First-principles data

gray As (R-3m) by rev-vdW-DF2 => mean atomic volume 22.0 Å3/atom [experiment: volume = 21.53 Å³/atom (diffraction)]